compound; symmetry; system; theory; remark; result; measured
Li2Mg6Pd; P-3m1; -; r2SCAN; -; "energy above hull 20 meV/atom; cohesive energy 2.15 eV/atom; states at Fermi level 0.32 per eV per atom; unenhanced Sommerfeld coefficient 6.75 mJ/(mol K²); density 2.55 g/cm³"; -
RhSi3Ti3; #63; -; r2SCAN; -; "energy above hull 51 meV/atom; cohesive energy 5.63 eV/atom; states at Fermi level 0.45 per eV per atom; unenhanced Sommerfeld coefficient 7.49 mJ/(mol K²); density 5.32 g/cm³"; -
Sc6Co5Pt; Cmmm; -; r2SCAN; -; "energy above hull 0.0 meV/atom; cohesive energy 4.95 eV/atom; states at Fermi level 0.35 per eV per atom; unenhanced Sommerfeld coefficient 10.0 mJ/(mol K²); density 6.59 g/cm³; formation energy with spin-orbit coupling -0.491 eV/atom"; -
HfMgSb2Ti2; #107; constrained to the HfMgTi2Bi2 lattice; PBEsol+DMFT; -; electronic heat capacity coefficient γ 10.728 mJ/(mol K²); -
HfK2PuS4; #10; -; r2SCAN; -; "energy above hull 29 meV/atom; cohesive energy 4.71 eV/atom; states at Fermi level 0.38 per eV per atom; unenhanced Sommerfeld coefficient 7.28 mJ/(mol K²); density 5.30 g/cm³; formation energy with spin-orbit coupling -1.807 eV/atom"; -
Y2CuO4; I4/mmm; -; PBEsol+DMFT; -; electronic heat capacity coefficient γ 3.612 mJ/(mol K²); -
Ag3S8SbY3; #166; -; r2SCAN; -; "energy above hull 56 meV/atom; cohesive energy 4.39 eV/atom; states at Fermi level 0.16 per eV per atom; unenhanced Sommerfeld coefficient 5.7 mJ/(mol K²); density 4.73 g/cm³; formation energy with spin-orbit coupling -1.248 eV/atom"; -
CuNi; P-3m1; 2 + 2 superlattice; PBEsol+DMFT; -; electronic heat capacity coefficient γ 13.764 mJ/(mol K²); -
EuFr2I6In; #225; -; r2SCAN+rVV10; -; "energy above hull 57 meV/atom; states at Fermi level 0.51 per eV per atom; unenhanced Sommerfeld coefficient 12.0 mJ/(mol K²); density 5.11 g/cm³; formation energy with spin-orbit coupling -1.385 eV/atom"; -
AmBaCu3O7Sr; #25; -; r2SCAN+U; -; "states at Fermi level 0.38 per eV per atom; unenhanced Sommerfeld coefficient 11.6 mJ/(mol K²); density 7.48 g/cm³; formation energy with spin-orbit coupling -2.038 eV/atom; states at Fermi level with spin-orbit coupling 0.36 per eV per atom"; -
type-II clathrate germanium (Ge); -; -; r2SCAN; -; "isochoric heat capacity (50 K) 6.3 J/(mol K); isochoric heat capacity (100 K) 14.2 J/(mol K); isochoric heat capacity (200 K) 21.0 J/(mol K); isochoric heat capacity (298 K) 23.0 J/(mol K); isochoric heat capacity (600 K) 24.4 J/(mol K); isochoric heat capacity (1000 K) 24.8 J/(mol K)"; Ge (diamond cubic, Fd-3m): heat capacity = 23.3 J/(mol K) (300 K)
Ag2AuNb; #139; -; PBEsol+DMFT; -; electronic heat capacity coefficient γ 6.064 mJ/(mol K²); -
cobalt digermanide (CoGe2); #225; -; PBEsol+DMFT; -; electronic heat capacity coefficient γ 3.531 mJ/(mol K²); -
BaS4Y2; #62; -; r2SCAN+rVV10; -; "isochoric heat capacity (50 K) 44.1 J/(mol K); isochoric heat capacity (100 K) 102.2 J/(mol K); isochoric heat capacity (200 K) 149.1 J/(mol K); isochoric heat capacity (298 K) 162.4 J/(mol K); isochoric heat capacity (600 K) 171.5 J/(mol K); isochoric heat capacity (1000 K) 173.6 J/(mol K)"; -
glassy ZnO-In2O3-Ga2O3-SnO2 (molar ratio 74.3:12:7.8:6); -; -; r2SCAN+rVV10; a learned potential made the glass; "vibrational entropy at 300 K 2.72 k_B per atom; zero-point energy 60.4 meV/atom"; -
Ti3Zr; #59; -; r2SCAN; -; "energy above hull 46 meV/atom; cohesive energy 4.89 eV/atom; states at Fermi level 0.94 per eV per atom; unenhanced Sommerfeld coefficient 8.88 mJ/(mol K²); density 5.17 g/cm³"; -
AuCa3Pd; #14; -; r2SCAN; -; "energy above hull 29 meV/atom; cohesive energy 3.41 eV/atom; states at Fermi level 0.54 per eV per atom; unenhanced Sommerfeld coefficient 6.40 mJ/(mol K²); density 5.15 g/cm³; formation energy with spin-orbit coupling -0.658 eV/atom"; -
Ba4Mg3; #139; -; r2SCAN; -; "energy above hull 60 meV/atom; cohesive energy 1.90 eV/atom; states at Fermi level 0.84 per eV per atom; unenhanced Sommerfeld coefficient 13.86 mJ/(mol K²); density 3.19 g/cm³"; -
Co2SiY2; #15; -; r2SCAN; -; "energy above hull 88 meV/atom; cohesive energy 4.87 eV/atom; states at Fermi level 0.47 per eV per atom; unenhanced Sommerfeld coefficient 5.60 mJ/(mol K²); density 6.06 g/cm³"; -
Ir2O12Sr6Ti; #12; -; r2SCAN; -; "energy above hull 0.0 meV/atom; cohesive energy 5.62 eV/atom; states at Fermi level 0.12 per eV per atom; unenhanced Sommerfeld coefficient 5.9 mJ/(mol K²); density 6.62 g/cm³; formation energy with spin-orbit coupling -2.599 eV/atom"; -
MnSe6V3; #146; -; r2SCAN; -; "energy above hull 46 meV/atom; cohesive energy 4.15 eV/atom; states at Fermi level 0.17 per eV per atom; unenhanced Sommerfeld coefficient 3.9 mJ/(mol K²); density 5.55 g/cm³"; -
CoSc8Zn3; #186; -; r2SCAN; -; "energy above hull 9 meV/atom; cohesive energy 3.71 eV/atom; states at Fermi level 0.92 per eV per atom; unenhanced Sommerfeld coefficient 25.9 mJ/(mol K²); density 4.25 g/cm³"; -
AuHf2; #139; -; r2SCAN, harmonic, at constant volume; -; harmonic heat capacity at 298 K by r2SCAN 73.2 J/(mol K); -
rock-salt RbCl; Fm-3m; -; PBEsol; -; "mean linear thermal expansion coefficient at 300 K 37.95 10⁻⁶/K; mean Grüneisen parameter at 300 K 1.620; heat capacity at constant pressure at 300 K 51.72 J/(mol K); entropy at 298.15 K 95.30 J/(mol K)"; linear thermal expansion coefficient = 36 10⁻⁶/K (NaCl type), Grüneisen parameter = 1.439 (rock salt, 298 K), heat capacity = 52 J/(mol K), standard entropy = 95.9 J/(mol K) (298.15 K, evaluated compilation)